First-principles data

Task: estimate the r²SCAN result for AuIr<sub>2</sub>Y<sub>4</sub> (space group R-3m, No. 166).
Answer: plasma frequency 4.27 eV, rms Fermi velocity 5.61 ×10⁵ m/s, resistivity times mean free path 15.7 ×10⁻¹⁶ Ω m², lowest plasma frequency 4.04 eV, highest plasma frequency 4.38 eV and resistivity times mean free path along best axis 15.0 ×10⁻¹⁶ Ω m²

Task: estimate the GGA-PBEsol result for MgHf<sub>4</sub>C<sub>2</sub>As (space group P-6m2, No. 187) (+0.8% [0001] uniaxial strain).
Answer: density of states within about 0.2 eV of the Fermi level 0.623 states/eV per atom, energy relative to the unstrained cell 0.505 meV/atom and uniaxial stress, positive in tension 1.372 GPa

Task: estimate the r2SCAN+U result for V4OF11 (space group P1).
Answer: bulk over shear modulus 0.76, longitudinal sound speed 4.87 km/s, transverse sound speed 3.36 km/s, mean sound speed 3.66 km/s, Debye temperature 470 K and minimum lattice thermal conductivity 1.2 W/(m K)

Task: estimate the r2SCAN+U result for the (010) surface of BaLa2NiO5 (space group Immm) (ending in 2 O over BaLa2NiO).
Answer: surface energy 0.70 J/m2

Task: estimate the HSE result for Sr<sub>2</sub>OI<sub>2</sub> (space group Ibam, No. 72).
Answer: computed least direct gap 4.50 eV

Task: estimate the r2SCAN+U result for IrCrGaO<sub>6</sub> (space group P4<sub>2</sub>nm, No. 102).
Answer: bulk over shear modulus 2.17, longitudinal sound speed 7.10 km/s, transverse sound speed 3.79 km/s, mean sound speed 4.23 km/s, Debye temperature 583 K and minimum lattice thermal conductivity 1.7 W/(m K)

Task: estimate the r2SCAN+rVV10 result for Cs2CeHoSe4 (space group P-3m1).
Answer: hole mass (in the ab plane) 24 m_e

Q: What does r²SCAN give for Cu<sub>2</sub>Pt<sub>5</sub>Zr (space group I4/mmm, No. 139)?
A: The volume is 14.9 Å³/atom.

Q: What does r²SCAN give for Pt<sub>3</sub>PdLa<sub>2</sub>As<sub>4</sub> (space group P-4m2, No. 115)?
A: The nearest neighbours (Pt–As) is 2.49 Å, the nearest neighbours (Pd–As) is 2.58 Å and the nearest neighbours (La–Pd) is 3.31 Å.

Q: What does r²SCAN give for Ni<sub>8</sub>LaSrB<sub>2</sub> (space group P6/mmm, No. 191) (remark: metallic, and in good metals electrons carry most of the heat)?
A: The bulk over shear modulus is 2.07, the longitudinal sound speed is 5.62 km/s, the transverse sound speed is 3.04 km/s, the mean sound speed is 3.40 km/s, the Debye temperature is 432 K and the minimum lattice thermal conductivity is 1.2 W/(m K).

Task: estimate the r²SCAN result for CeO (space group Fm-3m) (no spin).
Answer: bulk modulus 158 GPa

Q: What does r²SCAN give for CuGdS<sub>2</sub> (space group P2<sub>1</sub>/c, No. 14)?
A: The nearest neighbours (Cu–S) is 2.30 Å and the nearest neighbours (Gd–S) is 2.78 Å.

Q: What does PBE+D3 give for ilmenite TiCoO<sub>3</sub> (remark: D3 may have made this false; without LO-TO splitting)?
A: The highest zone-center phonon is 649 cm-1.
In the lab, it shows a highest zone-centre phonon of 693 cm⁻¹ (ilmenite, single crystal, 300 K, polarized Raman scattering).

Task: estimate the r²SCAN result for Am<sub>3</sub>LaN<sub>4</sub> (space group Cmmm, No. 65).
Answer: reflectance (450 nm) 31 %, reflectance (550 nm) 29 %, reflectance (633 nm) 28 % and reflectance (650 nm) 28 %

Q: What does r²SCAN give for wurtzite-derived Mg2SbN3 (space group Cmc21) (at 600 K)?
A: The frequency below which heat is carried in 100 nm grains (50%) is 104 cm-1 and the frequency below which heat is carried in 100 nm grains (90%) is 277 cm-1.

Q: What does r²SCAN give for SrAg9Zn2 (space group I41/amd)?
A: The width of hyperbolic range is 0.00 eV and the mean interband ε2 from 800 to 2500 nm is 55.

Task: estimate the r²SCAN result for Ag<sub>2</sub>Pd<sub>3</sub>Mg (space group Cmmm, No. 65).
Answer: plasma frequency 5.62 eV, rms Fermi velocity 10.0 ×10⁵ m/s, resistivity times mean free path 16.3 ×10⁻¹⁶ Ω m², lowest plasma frequency 5.46 eV, highest plasma frequency 5.82 eV and resistivity times mean free path along best axis 15.3 ×10⁻¹⁶ Ω m²

Task: estimate the r2SCAN+rVV10 result for C<sub>26</sub>H<sub>22</sub>N<sub>4</sub>O<sub>4</sub> (space group P-1, No. 2).
Answer: volume 9.4 Å³/atom

Q: What does r²SCAN give for InZnAgBa (space group R3m, No. 160)?
A: The lowest optical phonon at the zone centre (negative if imaginary) is 59.72 cm⁻¹.

Q: What does HSE06 with spin–orbit coupling give for conduction electrons in Ag<sub>3</sub>CsSe<sub>2</sub> (space group C2/m, No. 12)?
A: The Seebeck coefficient at 900 K (doping 1e+18 per cm³) is -443 μV/K and the Seebeck coefficient at 900 K (doping 1e+19 per cm³) is -262 μV/K.

Q: What does r2SCAN+U+rVV10 give for Co(SO4)2 (space group C2/m)?
A: The elastic constant (C11) is 18.7 GPa, the elastic constant (C12) is 15.1 GPa, the elastic constant (C13) is 6.7 GPa, the elastic constant (C22) is 19.3 GPa, the elastic constant (C23) is 11.1 GPa and the elastic constant (C33) is 166 GPa.

Q: What does r2SCAN shifted to the HSE06 gap give for ZnNd<sub>2</sub>BaO<sub>5</sub> (space group I4/mcm, No. 140) (remark: 4f levels left out)?
A: The onset of direct absorption at 1 per μm is 5.34 eV, the computed onset above band gap is 0.81 eV, the onset of direct absorption at 10 per μm is 5.74 eV, the direct absorption at 589 nm is 0.00 per μm and the efficiency of an ideal solar cell 0.5 μm thick by direct absorption is 0.0 %.

Q: What does r²SCAN give for C<sub>12</sub>TeF<sub>10</sub> (space group P2<sub>1</sub>, No. 4)?
A: The shear modulus is 3 GPa and the Young's modulus is 7 GPa.

Task: estimate the r2SCAN+U and PBEsol+U result for MoWFe<sub>2</sub>Sr<sub>4</sub>O<sub>12</sub> (space group P-1, No. 2).
Answer: electronic permittivity 8.12, ionic permittivity 28.2, refractive index 2.85, birefringence 0.402, reflectance below the gap 0.231 and electronic polarisability 41.8 Å³ per formula unit